Calculated properties

Formula & Symmetry & Case & observed & Theory & Remark & Result \\
\hline
trigonal SrMn2F6 & P-31m & - & - & r²SCAN0 & - & largest spin moment on one atom 4.664 μB \\
cubic NaMoAl2F6 & Fm-3m & - & - & HISS & - & largest spin moment on one atom 2.000 μB \\
tetragonal TiAlTa2O8 & I-4 & - & - & HSE & - & largest spin moment on one atom 0.861 μB \\
tetragonal Sr2MnSnO6 & I4/m & - & - & LDA+U & - & largest spin moment on one atom 2.837 μB \\
BaSr2NiSi2O8 & P-3m1 & - & - & PBEsol+U+SOC & - & largest spin moment on one atom 1.833 μB; largest orbital moment on one atom, in size 0.192 μB \\
monoclinic MgMn2HgSTe3 & Pm & - & - & MVS & not the ground state & largest spin moment on one atom 4.469 μB \\
Sr2CuAgF8 & Fmmm & - & - & HSEsol & - & largest spin moment on one atom 0.818 μB; energy of mixing from SrAgF4 and SrCuF4 in the I4/mcm structure -53.63 meV/atom \\
monoclinic Mg2MnIBr5 & Cm & spins alternating (001) planes & - & r²SCAN+rVV10 & - & largest spin moment on one atom 4.593 μB; energy relative to the ferromagnetic start -0.96 meV per Mn atom \\
Ag2MnSeO6 & R3 & spins up-up-down & - & CAM-B3LYP & - & largest spin moment on one atom 2.888 μB; energy relative to the parallel start 0.320 meV per Mn atom \\
CaRuO3 & R-3c & (11-20) surface, 11.0 Å film & - & HSE12 & - & largest spin moment on one atom 1.302 μB \\
tetragonal NpCu2Ge2 & I4/mmm & (100) surface, 8.0 Å film & - & GGA-PBEsol & - & largest spin moment on one atom 3.896 μB \\
trigonal NiRe2O8 (nickel(II) perrhenate) & P-3m1 & +2% biaxial strain in the (0001) plane & - & RS-DDH & - & largest spin moment on one atom 1.775 μB \\
AgHoO2 & R-3m & on the lattice of NaHoO2 & - & r²SCAN & - & largest spin moment on one atom 3.886 μB \\
BaEu2NiO5 & Immm & La substituting for Ba, 1 in 4 & - & HSE & - & largest spin moment on one atom 6.112 μB \\
PtNO2F6 & Cmmm & at 2 GPa & - & HSE06+D3(BJ) & - & largest spin moment on one atom 0.494 μB \\
trigonal BaFeIrO6 & P312 & at 1.5 GPa & - & vdW-DF-cx & doubtful & largest spin moment on one atom 1.613 μB \\
trigonal SrMnTeO6 & P312 & - & - & r²SCAN & - & largest spin moment on one atom 2.636 μB \\
monoclinic TiCr2MnO8 & Cm & - & - & GGA-PBEsol & - & largest spin moment on one atom 2.476 μB \\
monoclinic Cu2CoCrO4 & C2/m & Cl-on-O substitution (next to 3 Co and 1 Cu), 1 in 16 & - & GGA-PBEsol & - & largest spin moment on one atom 2.383 μB \\
MnN & I4/mmm & O substituting for N, 1 in 16 & - & HSE & - & largest spin moment on one atom 3.814 μB \\
tetragonal Rb3NiO2 & P4_2/mnm & spins alternating (001) planes & - & PBEsol+U & - & largest spin moment on one atom 0.997 μB \\
rhombohedral NaNdSe2 & R-3m & - & - & GAM & - & largest spin moment on one atom 3.385 μB \\
rhombohedral Ce2PdZnO6 & R-3 & - & - & GGA-PBEsol & - & largest spin moment on one atom 0.669 μB \\
orthorhombic GdSeO3Cl & Pnma & - & - & PBEsol+SOC & - & largest spin moment on one atom 6.742 μB; largest orbital moment on one atom, in size 0.018 μB \\
Sr6AlFeO2 & Fm-3m & -1.5% uniaxial strain along [111] & - & HSE & doubtful: the run may have ended in a false, metastable or unconverged electronic or spin state & largest spin moment on one atom 3.438 μB \\
NdHI2 & P63/mmc & +0.75% shear strain between [11-20] and [0001] & - & MS-PBEl & doubtful: the cells may be in different spin or electronic states, so their differences needn't come from the stated change & largest spin moment on one atom 2.675 μB \\
rhombohedral LiFeHfSnO6 & R3 & on the lattice of LiFeHfTiO6 & - & TASK & - & largest spin moment on one atom 4.261 μB \\
tetragonal Cs2MoOF5 & I4mm & - & - & LDA & - & largest spin moment on one atom 0.816 μB \\
CdCr2VO6 & R3 & +1% uniaxial strain along [11-20] & - & HSEsol & - & largest spin moment on one atom 2.613 μB \\
monoclinic Na3CrSiCO7 & P2_1/m & - & - & r²SCAN+rVV10 & - & largest spin moment on one atom 2.516 μB \\
cubic Ba2NbMoO6 & Fm-3m & at 20 GPa & - & LDA & not the ground state & largest spin moment on one atom 0.000 μB \\
trigonal Sr3Fe3Si2NbO14 & P321 & spins 120° order & Sr3Fe3Si2NbO14 (P321): ordered moment = 3.87 μB (for Fe, 1.8 K, neutron powder diffraction) & LDA & doubtful: differences from other cells or methods may come from unequal k-meshes, smearings or other settings & largest spin moment on one atom 3.790 μB \\